DFT results

tetragonal CdSnSb<sub>2</sub> (space group P-4m2, no. 115)
functional: PBEsol, quasi-harmonic to first order, at constant pressure, with the electrons' part, if any
constant-pressure heat capacity at 300 K calculated with PBEsol: 97.6 J/(mol K)

rhombohedral NaLa<sub>2</sub>FeO<sub>6</sub> (space group R-3, no. 148)
functional: PBEsol, harmonic
vibrational contribution to the entropy at T = 298 K from DFT-PBEsol: 230 J/(mol K)
lowest phonon frequency at cell-doubling q-points (PBEsol, negative if imaginary): 56 cm^-1
ω<sub>max</sub>(Γ) (PBEsol, no NAC): 681 cm^-1
PBEsol mean phonon frequency ⟨ω⟩: 315 cm^-1
ZPE (PBEsol): 58.6 meV per atom
upper bound over lower bound of the lowest phononic bandgap from DFT-PBEsol (taken as 1 without a gap): 1.16

orthorhombic IrSbS (space group Pca2<sub>1</sub>, no. 29), element: Sb
functional: PBEsol, harmonic, at constant volume
harmonic C<sub>v</sub>(298 K) from PBEsol: 67.5 J/(mol K)

tetragonal Ac<sub>2</sub>ThO<sub>4</sub>I<sub>2</sub> (space group I4/mmm, no. 139)
functional: r2SCAN+rVV10, harmonic, at constant volume
C<sub>v</sub> (r2SCAN, harmonic, T = 298 K): 198.9 J/(mol K)

skutterudite LaOs<sub>4</sub>As<sub>12</sub>
functional: PBEsol, quasi-harmonic to first order, at constant pressure, with the electrons' part, if any
constant-pressure heat capacity at 300 K calculated with PBEsol: 406 J/(mol K)

antifluorite lithium sulfide (Li2S)
functional: DFT (PBE)
mean coefficient of linear thermal expansion at T = 300 K: 23.25 ×10⁻⁶ K⁻¹
Gruneisen gamma at 300 K: 1.259
C<sub>p</sub> at 300 K: 64.77 J/(mol K)
entropy (298.15 K): 60.75 J/(mol K)
experiment: standard entropy 63 J/(mol K) (cubic)

KLa2CuTeS3 (space group Cmcm), element: K
functional: PBEsol, harmonic
upper bound over lower bound of the lowest phononic bandgap from DFT-PBEsol (taken as 1 without a gap): 1.08
ZPE (PBEsol): 26.6 meV per atom
vibrational contribution to the entropy at T = 298 K from DFT-PBEsol: 312.8 J/(mol K)
PBEsol potassium phonon band center: 75 cm^-1
PBEsol ⟨F⟩ of K: 13 N/m
PBEsol rms displacement of K along one axis at 0 K: 0.0776 Å

YRhB4 (space group Cmmm)
functional: PBEsol, harmonic, at constant volume
harmonic C<sub>v</sub>(298 K) from PBEsol: 100.8 J/(mol K)

shandite-type Ni<sub>3</sub>Tl<sub>2</sub>S<sub>2</sub>, element: Ni
functional: PET-OMAD, harmonic (on a structure that the potential relaxed and DFT didn't)
upper-to-lower edge frequency ratio of the lowest phonon band gap (machine-learning potential, 1 if no gap): 1.38
E<sub>ZP</sub> (ML potential): 32.4 meV per atom
vibrational contribution to the entropy at T = 298 K (ML potential): 253.4 J/(mol K)
constant-volume heat capacity C<sub>V</sub> at 298 K (MLIP, harmonic approximation): 161.7 J/(mol K)
Ni-projected average phonon frequency ⟨ω⟩ (ML potential): 168 cm^-1
√⟨u²⟩ per Cartesian direction for Ni at T = 298 K (machine-learned force field): 0.103 Å

LaLuO3 (space group R3c)
functional: PBEsol, harmonic
upper bound over lower bound of the lowest phononic bandgap from DFT-PBEsol (taken as 1 without a gap): 1.03
ZPE (PBEsol): 51.0 meV per atom
vibrational contribution to the entropy at T = 298 K from DFT-PBEsol: 125.5 J/(mol K)

B1 potassium bromide (KBr)
functional: PET-OMAD-S (machine-learned potential)
mean coefficient of linear thermal expansion at T = 300 K: 42.61 ×10⁻⁶ K⁻¹
Gruneisen gamma at 300 K: 1.645
C<sub>p</sub> at 300 K: 52.18 J/(mol K)
entropy (298.15 K): 97.82 J/(mol K)
experiment: linear thermal expansion coefficient 38.4 10⁻⁶/K (single crystal, 300 K), Grüneisen parameter 1.46 (NaCl structure, thermodynamic), heat capacity 52.3 J/(mol K) (300 K), standard entropy 96.41 J/(mol K) (B1, 298 K)

tetragonal MgPt (space group P4/mmm, no. 123)
functional: r2SCAN, harmonic
r2SCAN ratio of the top to the bottom of the first phonon gap (1 if gapless): 1.78
r2SCAN ZPE: 35.0 meV per atom
vibrational contribution to the entropy at 298 K using the r²SCAN functional: 65.4 J/(mol K)

tetragonal B<sub>2</sub>NP (space group P-4m2, no. 115)
functional: DFT (PBEsol)
frequency of the lowest Γ-point optical mode (negative values denote imaginary frequencies): 400.9 cm^-1
mean coefficient of linear thermal expansion at T = 300 K: 3.447 ×10⁻⁶ K⁻¹
linear thermal expansivity normal to the c-axis at 300 K: 4.104 ×10⁻⁶ K⁻¹
CTE ∥ c at 300 K: 2.133 ×10⁻⁶ K⁻¹
Gruneisen gamma at 300 K: 0.952
C<sub>p</sub> at 300 K: 52.16 J/(mol K)

ZnCdS2 (space group P-4m2)
functional: PET-OMAD-S (machine-learned potential)
mean coefficient of linear thermal expansion at T = 300 K: 5.150 ×10⁻⁶ K⁻¹
Gruneisen gamma at 300 K: 0.599
C<sub>p</sub> at 300 K: 91.72 J/(mol K)
entropy (298.15 K): 131.12 J/(mol K)

orthorhombic ThIrB<sub>2</sub> (space group Pnma, no. 62)
functional: PET-MAD, quasi-harmonic to first order, at constant pressure, on a structure that the potential relaxed and DFT didn't
constant-pressure heat capacity at 300 K from a machine-learning potential: 82.4 J/(mol K)

tetragonal CsKAu<sub>2</sub>S<sub>4</sub> (space group P4/mnc, no. 128), element: K
functional: PET-MAD, harmonic, at constant volume, on a structure that the potential relaxed and DFT didn't
constant-volume heat capacity C<sub>V</sub> at 298 K (MLIP, harmonic approximation): 185.6 J/(mol K)